Computed values

TiAl (110) [P4/mmm] on top of La$_2$TiO$_5$ (010) [Pnma]
functional: r²SCAN+rVV10
shortest distance across: 1.91 Å
interface dipole: 2.55 eV

orthorhombic SiP2 (Pbam)
functional: HSE06
calculated band gap: 1.87 eV
experiment: optical gap = 1.89 eV (300 K, optical absorption)

rhombohedral AlInN$_4$Sc$_2$ (R$\bar{3}$m), ε$_{biax}$ = -0.75% in the (0001) plane
functional: PBEsol
energy relative to the unstrained cell: 2.017 meV/atom
mean in-plane stress, positive in tension: -3.795 GPa

alpha-CNb$_2$ (Pnma)
functional: BLYP
lattice constant a: 11.113 Å
lattice constant b: 3.140 Å
lattice constant c: 5.029 Å

BiMgSe2I (C2/m)
functional: r²SCAN+rVV10
volume: 28.0 Å³ per atom

Al0.4375Ga0.5625N/In0.125Ga0.875N on ZnO(0001)
functional: HSE06 with spin–orbit coupling
electron barrier from the first layer into the second: -0.787 eV
calculated first layer's gap: 3.750 eV
calculated second layer's gap: 2.685 eV

orthorhombic O$_8$SnTi$_3$ (Immm)
functional: HSE06
calculated least direct gap: 3.38 eV
calculated band gap with spin-orbit coupling: 3.38 eV

rhombohedral Ag$_2$Ba$_2$Br (R$\bar{3}$m)
functional: r²SCAN+rVV10
volume: 33.7 Å³ per atom

Hf2S (P63/mmc), +2.4% biaxial strain in the (10-10) plane
functional: HSE12s+SOC
calculated band gap: 0.00 eV

MgLi2SiS4 (I-42m)
functional: MACE-MPA-0 (machine-learned potential)
volume: 20.2 Å³ per atom

cubic Mn$_4$VW (F$\bar{4}$3m)
functional: r²SCAN
Curie Weiss temperature: -956 K

dimorphite (As$_4$S$_3$)
functional: rVV10
formation energy: -0.10 eV per atom

rhombohedral AgLa$_4$MgZn$_2$ (R$\bar{3}$m)
functional: r²SCAN
interband ε2 (3 eV): 8.5
interband ε2 (5 eV): 6.0

orthorhombic O$_7$P$_2$Zr (Pnnm), point defect v$_{O}$, Wyckoff position 8h (0.2, 0.93, 0.27)
functional: HSE06
remark: further charges may be stable; The perfect crystal gains by a distortion that a defect or a carrier set off in another calculation, so it is probably unstable at 0 K, and these numbers are for the undistorted form
transition level above valence band (+2/+1): 1.80 eV
transition level below conduction band (+2/+1): 4.27 eV
transition level above valence band (+1/0): 2.34 eV
transition level below conduction band (+1/0): 3.73 eV
transition level above valence band (0/-1): 5.78 eV
transition level below conduction band (0/-1): 0.29 eV

BaZr$_{0.905}$Ti$_{0.095}$O$_3$ (Pm$\bar{3}$m), disordered solid solution
functional: r²SCAN
volume: 14.7 Å³ per atom

orthorhombic Ag$_2$S$_3$(111) surface (Fdd2)
functional: r²SCAN+rVV10
surface energy: 0.35 J/m²

LaMnS3 (Pnma)
functional: r²SCAN
band centre from the Fermi level (filled shells, S 3p): -3.11 eV

monoclinic NiO$_{12}$P$_4$ (C2/c)
functional: r²SCAN+U
gap slope with pressure: 59.3 meV/GPa
calculated gap slope with log volume: -2.03 eV
log moment slope with log volume: 0.86
hydrostatic bulk modulus: 34.3 GPa

post-perovskite CaIrO$_3$
functional: vdW-DF-cx
calculated band gap: 0.00 eV
experiment: band gap = 0.34 eV (post-perovskite, resistivity)

cubic K$_2$Pt (Fm$\bar{3}$m)
functional: HSE06
electronic permittivity: 4.49
refractive index: 2.12
birefringence: 0.000
reflectance below the gap: 0.129
electronic polarisability: 13.8 Å³ per formula unit

orthorhombic Pt$_2$SrY (Pmn2$_1$)
functional: r²SCAN
colour CIELAB (L*): 74
colour CIELAB (a*): 5
colour CIELAB (b*): 1
colour CIELAB (C*): 5

monoclinic I$_4$LiPu (P2/m)
functional: r²SCAN+rVV10
layer thickness between outermost nuclei: 3.62 Å
layer spacing in the crystal: 6.90 Å
shortest contact between layers: 4.23 Å

cubic PdSbTa$_6$ (Pm$\bar{3}$)
functional: MACE-MPA-0 (machine-learned potential)
bulk modulus: 231 GPa

tetragonal Au$_2$Nb$_3$ (I4/mmm), at a temperature of 300 K
functional: r²SCAN
cubic forces at classical thermal displacements percent of harmonic: 14
four phonon percent of heat carrying phonons scattering: 7
tunnelling percent of conductivity: 1

hexagonal Al$_3$AuHf$_3$NiRh (P$\bar{6}$)
functional: r²SCAN
field gradient Vzz (Ni): 2.47 ×10²¹ V/m²
field gradient's asymmetry (Ni): 0.00

rhombohedral La$_2$O$_3$ (R$\bar{3}$c), hole-type charge carriers
functional: HSE06 with spin–orbit coupling
highest power factor over relaxation time (300 K): 34 ×10¹⁰ W/(m K² s)
highest power factor over relaxation time (600 K): 49 ×10¹⁰ W/(m K² s)
highest power factor over relaxation time (900 K): 51 ×10¹⁰ W/(m K² s)

rhombohedral Cu$_2$Ni$_2$Zn (R$\bar{3}$m)
functional: PBEsol+DMFT
largest lasting moment of a d shell in the paramagnet: 0.290 μB
largest instantaneous moment of a d shell: 1.034 μB
mass enhancement of the quasiparticles: 2.111

Na3As (P63/mmc)
functional: r²SCAN
electron density of states mass: 0.10 m_e
effective density of conduction states at 300 K: 8.5e+17 per cm³
distance to the next conduction band: 2.02 eV
hole mass: 1.8 m_e
hole density of states mass: 3.9 m_e
effective density of valence states at 300 K: 1.9e+20 per cm³

orthorhombic GaIr$_5$Zr$_2$ (Pbam)
functional: r²SCAN
unscreened plasma energy of free electrons: 2.66 eV
least unscreened plasma energy over polarisations: 2.40 eV
lowest plasmon: 14.43 eV
sunlight absorbed by an opaque piece: 45 %
daylight through a 10 nm film: 16 %
width of hyperbolic range: 0.00 eV

monoclinic AsBe$_2$P$_3$Sn$_2$ (C2)
functional: r²SCAN
strongest Raman line: 309 cm-1
strongest Raman line percent of area: 23
strongest Raman line efficiency: 6200 ×10⁻⁹ per cm per sr
total Raman efficiency: 27000 ×10⁻⁹ per cm per sr
mean electronic permittivity: 10.22

rhombohedral CaF$_6$Mn (R$\bar{3}$), point defect Cu$_{Ca}$, site fraction 1/4
functional: r²SCAN
calculated gap between filled and empty levels: 0.000 eV

monoclinic BaCa$_4$Te$_5$ (C2/m)
functional: r²SCAN with spin–orbit coupling
undoped carriers of each sign (900 K): 3.3e+15 per cm³